| Compound | Space group | Theory | Result | experiment |
|---|---|---|---|---|
| orthorhombic Ga2PbO4 | Ama2 | DFT-r2SCAN | E_above_hull 1 meV per atom; E_coh 4.68 eV per atom; calculated density 6.43 g cm⁻³; DFT+SOC formation energy -1.803 eV per atom | - |
| orthorhombic Fe2BaOS2 | Pmmn | DFT-r2SCAN | E_above_hull 16 meV per atom; E_coh 4.85 eV per atom; calculated density 4.48 g cm⁻³ | - |
| trigonal FrCm(SeO4)2 | P-3 | DFT-r2SCAN | E_above_hull 0.0 meV per atom; calculated density 5.11 g cm⁻³; net magnetic moment 0.00 μB per formula unit; DFT+SOC formation energy -1.603 eV per atom | - |
| trigonal NpPdBaO6 | P-31c | DFT-r2SCAN | E_above_hull 64 meV per atom; E_coh 5.34 eV per atom; calculated density 6.55 g cm⁻³; DFT+SOC formation energy -2.313 eV per atom | - |
| rhombohedral LiLuC2O6 | R-3 | DFT-r2SCAN | E_above_hull 0.0 meV per atom; E_coh 6.09 eV per atom; calculated density 4.83 g cm⁻³ | - |
| hexagonal GdK3Si2O7 | P63/mcm | DFT-r2SCAN | E_above_hull 0.0 meV per atom; E_coh 5.67 eV per atom; calculated density 3.57 g cm⁻³ | - |
| tetragonal MgLiPSe4 | I-4 | r2SCAN+rVV10 | E_above_hull 77 meV per atom; E_coh 3.31 eV per atom; calculated density 3.46 g cm⁻³ | - |
| orthorhombic UO2I | Cmcm | r2SCAN+rVV10 | E_above_hull 0.0 meV per atom; E_coh 6.10 eV per atom; calculated density 7.18 g cm⁻³; DFT+SOC formation energy -2.845 eV per atom | - |
| calcium carbonate-IIIb | - | DFT-r2SCAN | E_above_hull 0.0 meV per atom; E_coh 6.07 eV per atom; calculated density 2.85 g cm⁻³ | CaCO3 (R-3c): cohesive energy 2849.3 kJ/mol (298.15 K, enthalpy of atomisation at 298 K); CaCO3 (hexagonal): density 2.71 g/cm³ (single crystal) |
| triclinic C28H36O2S4Si2 | P-1 | r2SCAN+rVV10 | E_above_hull 198 meV per atom; E_coh 4.67 eV per atom; calculated density 1.38 g cm⁻³ | - |
| hexagonal magnesium monosulfide (MgS) | P63mc | DFT-r2SCAN | E_above_hull 27 meV per atom; E_coh 3.98 eV per atom; calculated density 2.06 g cm⁻³ | MgS (Fm-3m): cohesive energy 4.04 eV per atom (with the zero-point energy taken out); MgS (cubic, Fm-3m): density 2.68 g/cm³ (298 K) |
| triclinic C11H14N2OS | P-1 | r2SCAN+rVV10 | E_above_hull 132 meV per atom; E_coh 4.75 eV per atom; calculated density 1.38 g cm⁻³ | - |
| Ba2AuPaS5 | Cmc21 | r2SCAN+rVV10 | E_above_hull 39 meV per atom; E_coh 5.22 eV per atom; calculated density 6.12 g cm⁻³; DFT+SOC formation energy -1.832 eV per atom | - |
| Hg2ZnCl6 | C2/c | r2SCAN+rVV10 | E_above_hull 43 meV per atom; E_coh 2.22 eV per atom; calculated density 4.75 g cm⁻³; DFT+SOC formation energy -0.990 eV per atom | - |
| orthorhombic GaBa2SbS5 | Cmc21 | r2SCAN+rVV10 | E_above_hull 49 meV per atom; E_coh 4.33 eV per atom; calculated density 4.44 g cm⁻³; DFT+SOC formation energy -1.478 eV per atom | - |
| Sr2Hf3O8 | C2/m | DFT-r2SCAN | E_above_hull 69 meV per atom; E_coh 7.11 eV per atom; calculated density 7.07 g cm⁻³; DFT+SOC formation energy -3.615 eV per atom | - |
| AgPa2NbO8 | I-4 | DFT-r2SCAN | E_above_hull 37 meV per atom; E_coh 6.81 eV per atom; calculated density 8.32 g cm⁻³; DFT+SOC formation energy -3.095 eV per atom | - |
| 3R-NbS2 | R3m | r2SCAN+rVV10 | E_above_hull 0.0 meV per atom; calculated density 4.40 g cm⁻³ | density 4.54 g/cm³ |
| triclinic C12H10BrNO | P-1 | r2SCAN+rVV10 | E_above_hull 287 meV per atom; E_coh 5.04 eV per atom; calculated density 1.68 g cm⁻³ | - |
| cubic NpTl3O6 | Fm-3m | DFT-r2SCAN | E_above_hull 102 meV per atom; E_coh 4.39 eV per atom; calculated density 9.95 g cm⁻³; DFT+SOC formation energy -1.608 eV per atom | - |
| monoclinic LTON (LaTiO2N) | P21 | DFT-r2SCAN | E_above_hull 0.0 meV per atom; E_coh 6.81 eV per atom; calculated density 6.28 g cm⁻³ | - |
| Li2Ni3(P2O7)2 | P21/c | r2SCAN+U | E_above_hull 0.0 meV per atom; calculated density 3.63 g cm⁻³ | - |
| monoclinic Ac2YCs3Se6 | C2/m | r2SCAN+rVV10 | E_above_hull 13 meV per atom; E_coh 4.62 eV per atom; calculated density 5.43 g cm⁻³; DFT+SOC formation energy -2.069 eV per atom | - |
| In3AlP4 | P-43m | DFT-r2SCAN | E_above_hull 9 meV per atom; E_coh 3.50 eV per atom; calculated density 4.23 g cm⁻³ | - |